Calculated properties

AgFeS2 (I-42d) was studied in r²SCAN, where its largest atomic magnetic moment equals 3.39 μ_B, its μ_0M_s equals 0.00 T and its E(lowest non-FM order) − E(FM) equals -484 meV per magnetic atom.
Within r²SCAN, Sc10Sn4N3 (I4/mmm) is found to have an atomic volume of 19 Å3/atom.
ScNbFe4 (F-43m) was studied in r²SCAN, where its mean Bader charge on scandium atoms equals 1.49 e, its mean Bader charge on niobium atoms equals 0.72 e and its mean Bader charge on iron atoms equals -0.55 e.
Within HSE, Li2FeV(PO4)2(OH)2 (P-1) is found to have a size of the largest magnetic moment inside any iron atomic sphere of 4.12 μ_B and a size of the largest magnetic moment inside any vanadium atomic sphere of 1.54 μ_B.
orthorhombic GaAlMn₂Ge₂ (No. 74) (no spin) was studied in HSE (remark: doubtful: it includes the strain energy of another functional's geometry), where its energy relative to the FM-initialized state equals 1174 meV per Mn atom.
rhombohedral SnCuS₃ (No. 148) (-2.25% uniaxial strain along [0001]) was studied in optB88-vdW, where its theoretical band-gap energy equals 0.0 eV.
NiSnO3 (R-3) (double counting: following, bands: r2scan, kelvin: 600) was studied in r2SCAN+DMFT at 600 K, where its magnetic-ion share of the DMFT DOS at the gap edge where that share is smaller (0 if gapless or if a wide band sets the gap) equals 0.00 %.
Cs3RbHg2Sn2 (Pm) was studied in r2SCAN with spin–orbit coupling, where its valence-band spin-splitting energy equals 5 meV, its spin-splitting parameter α of the valence band equals 0.11 eV Å, its conduction-band spin splitting equals 30 meV and its linear spin-splitting coefficient of the conduction band equals 0.22 eV Å.
tetragonal PdBaGe₃ (No. 107) was studied in r²SCAN (remark: without LO-TO splitting), where its highest-frequency Γ mode without LO–TO splitting equals 199 cm⁻¹.
orthorhombic Co₃Sc₂Ge₅ (No. 36) was studied in r²SCAN, where its resistivity–mean free path product along the worst axis equals 87.9 ×10⁻¹⁶ Ω m².
orthorhombic CaGeBi (No. 63) was studied in r2SCAN+rVV10, where its R at λ = 450 nm equals 50 %, its R at λ = 550 nm equals 48 %, its R at λ = 633 nm equals 58 % and its R at λ = 650 nm equals 59 %.
melt-quenched amorphous B₂O₃–Al₂O₃–P₂O₅–SiO₂ (44 mol% B₂O₃, 26.6 mol% Al₂O₃, 12.8 mol% P₂O₅, 16.5 mol% SiO₂) was studied in r2SCAN+rVV10 (remark: a learned potential made the glass), where its isochoric specific heat capacity from harmonic phonons at 500 K equals 1.08 J/g·K and its isochoric specific heat capacity from harmonic phonons at 600 K equals 1.16 J/g·K.
Within HSE, MgZn4S2Se3 (R3m) is found to have a minimum optical phonon frequency ω_min at the Γ point (imaginary modes negative) of 37.60 cm⁻¹.
Ba2Mg2Te3Se (Pm) was studied in GGA-PBEsol, where its theoretical band-gap energy equals 1.4 eV.
Within r2SCAN+U+rVV10, monoclinic VHgCsBr₆ (No. 5) is found to have a net magnetic moment μ of 0.0 μB per atom.
Within r²SCAN, cubic AuPtMgY (No. 216) is found to have a free-carrier plasma frequency of 7.02 eV, an rms band velocity at the Fermi level of 8.48 ×10⁵ m/s and a ρ0 × λ of 8.91 ×10⁻¹⁶ Ω m².
Within HSE, Hg substituting for In in Ba3InSe4Cl (I4/mcm) (1 in 4) is found to have a theoretical maximum gap around the Fermi energy of 3.190 eV and a theoretical energy of the lowest unoccupied state relative to the highest occupied state of 0.000 eV.
Within r²SCAN, hexagonal InLaO₃ (No. 194) is found to have a static relative permittivity of 19. Experimentally, InLaO3 (orthorhombic perovskite, Pnma) has a static permittivity of 23.7 (single crystal).
Ca2LaAu6 (P6/mmm) was studied in r²SCAN, where its D(EF) equals 0.52 per eV per atom.
Within r2SCAN+rVV10, the hexagonal molybdenum mononitride (112̄0)/α-SnWO₄ (010) interface (remark: this method failed a lab check: work of separation) is found to have an interfacial work of separation of 2.07 J/m2.
Within a learned potential, melt-quenched amorphous Si₀.₅₉Al₀.₄₁O₁.₃₇N₀.₂₈ is found to have a density of 2.620 g/cm3, a total atom concentration of 78.225 atoms/nm³ and a cation coordination number (average) of 4.091.
Within HISS+SOC, Mo2RuNi (I4/mmm) is found to have a theoretical band-gap energy of 0.0 eV.
monoclinic Tb₂LaNa₃S₆ (No. 12) was studied in r²SCAN, where its atomic volume equals 24 Å3/atom.
InMn2Rh3 (P4/mmm) was studied in BLYP, where its theoretical band-gap energy equals 0.0 eV.
Within r²SCAN, rhombohedral InPt₂Ba(112̄0) surface (No. 166) (6.9 Å film) is found to have a N(E) within ~0.2 eV of EF of 0.314 states/eV per atom.
orthorhombic ZnMg₂S₃ (No. 36) (temperature: 300) was studied in Boltzmann equation in the hybrid HSE06, where its average lattice thermal conductivity at 300 K from the Boltzmann transport equation (HSE06) equals 14.17 W/(m·K), its κL along the lowest-κL direction (HSE06, 300 K) equals 12.8 W/(m·K), its HSE06 Boltzmann-transport lattice thermal conductivity anisotropy (highest/lowest direction) at 300 K equals 1.24, its HSE06 mean relative line width of the phonon modes at 300 K from the Peierls-Boltzmann equation equals 0.90 % and its relative weight of the Wigner coherence term in κ_lat at 300 K (BTE with the HSE06 hybrid functional) equals 1.00 %.
tetragonal In₈MgSr₂ (No. 123) was studied in r²SCAN (remark: metallic, and in good metals electrons carry most of the heat), where its K/μ equals 1.92, its speed of longitudinal sound waves equals 3.22 km/s, its transverse wave speed cT equals 1.79 km/s, its Debye velocity equals 1.99 km/s, its θD equals 196 K and its κ_min equals 0.41 W/(m·K).
CdZnS2 (Pmn21) was studied in GGA-PBEsol, where its minimum optical phonon frequency ω_min at the Γ point (imaginary modes negative) equals 44.03 cm⁻¹, its average lattice thermal conductivity at 300 K equals 9.914 W/(m·K) and its Tr(κL)/3 at 300 K with zero isotopic mass variance equals 10.40 W/(m·K).
Within HSE, monoclinic AlNaF₅ (No. 15) is found to have a size of the largest magnetic moment inside any fluorine atomic sphere of 0.27 μ_B.
Within GGA-PBEsol, orthorhombic Pt₃TiZr₂GeSi₂ (No. 44) is found to have a static relative permittivity of 22.
Within r²SCAN, monoclinic U₂CaSrO₈ (No. 12) is found to have a density of 7.65 g/cm3, a decomposition energy ΔEd (compound minus competing phases) of 4 meV atom⁻¹ and a cohesive energy per atom of 6.59 eV/atom.
perovskite CuRbF₃ (No. 140) was studied in r²SCAN, where its in-plane (ab) electron effective mass equals 9.6 m₀ and its c-axis electron effective mass equals 1.5 m₀.